DFT results

SrSe2 [I4/mcm]
functional: r2SCAN+rVV10
isochoric heat capacity (50 K): 32.7 J/(mol K)
isochoric heat capacity (100 K): 56.7 J/(mol K)
isochoric heat capacity (200 K): 69.3 J/(mol K)
isochoric heat capacity (298 K): 72.3 J/(mol K)
isochoric heat capacity (600 K): 74.1 J/(mol K)
isochoric heat capacity (1000 K): 74.7 J/(mol K)

Ga2O3 [No. 229]
functional: r2SCAN, harmonic, at constant volume
harmonic heat capacity at 298 K by r2SCAN: 94.5 J/(mol K)
experiment: Ga2O3 (C2/m): heat capacity 91.8 J/(mol K) (298 K)

NdAlO3 perovskite [No. 167]
functional: r²SCAN
vibrational entropy (50 K): 5.0 J/(mol K)
vibrational entropy (100 K): 20.0 J/(mol K)
vibrational entropy (200 K): 55.0 J/(mol K)
vibrational entropy (298 K): 87.0 J/(mol K)
vibrational entropy (600 K): 160.5 J/(mol K)
vibrational entropy (1000 K): 221.0 J/(mol K)
experiment: standard entropy 99.3 J/(mol K) (298.15 K, adiabatic calorimetry)

ordered Hf1.5Ti0.5Rh [No. 99]
functional: PBEsol+DMFT
electronic heat capacity coefficient γ: 5.553 mJ/(mol K²)

NiCu5 [P2/m]
functional: PBEsol+DMFT
electronic heat capacity coefficient γ: 7.794 mJ/(mol K²)

RhIn5 [Pmma]
functional: r²SCAN
cohesive energy: 3.15 eV/atom
states at Fermi level: 0.34 per eV per atom
unenhanced Sommerfeld coefficient: 4.80 mJ/(mol K²)
density: 8.27 g/cm³

Ca5AgSn4 [No. 123]
functional: r²SCAN
energy above hull: 90 meV/atom
cohesive energy: 3.24 eV/atom
states at Fermi level: 0.35 per eV per atom
unenhanced Sommerfeld coefficient: 8.4 mJ/(mol K²)
density: 4.77 g/cm³
formation energy with spin-orbit coupling: -0.611 eV/atom

W2MoCr [No. 225]
functional: r²SCAN
lowest optical phonon at the zone centre (negative if imaginary): 167.8 cm⁻¹
mean linear thermal expansion coefficient at 300 K: 4.968 10⁻⁶/K
mean Grüneisen parameter at 300 K: 1.681
heat capacity at constant pressure at 300 K: 93.88 J/(mol K)
entropy at 298.15 K: 114.96 J/(mol K)

Cu2AgAl2 [P4/mbm]
functional: r²SCAN
energy above hull: 100 meV/atom
cohesive energy: 3.66 eV/atom
states at Fermi level: 0.22 per eV per atom
unenhanced Sommerfeld coefficient: 2.55 mJ/(mol K²)
density: 6.77 g/cm³

SnHfMoS6 [No. 156]
functional: PBEsol+DMFT
electronic heat capacity coefficient γ: 8.694 mJ/(mol K²)

TiIrO4 [No. 109], (110) facet, film 4.6 angstroms in thickness
functional: PBEsol+DMFT
electronic heat capacity coefficient γ: 25.992 mJ/(mol K²)

YMg2GeN [P4/mmm]
functional: r²SCAN
energy above hull: 76 meV/atom
cohesive energy: 4.16 eV/atom
states at Fermi level: 0.03 per eV per atom
unenhanced Sommerfeld coefficient: 0.40 mJ/(mol K²)
density: 4.35 g/cm³